The ionization energy is 6.75 eV for vanadium, 6.77 eV for chromium, 7.43 eV for manganese, 7.90 eV for iron, 7.88 eV for cobalt and 7.64 eV for nickel.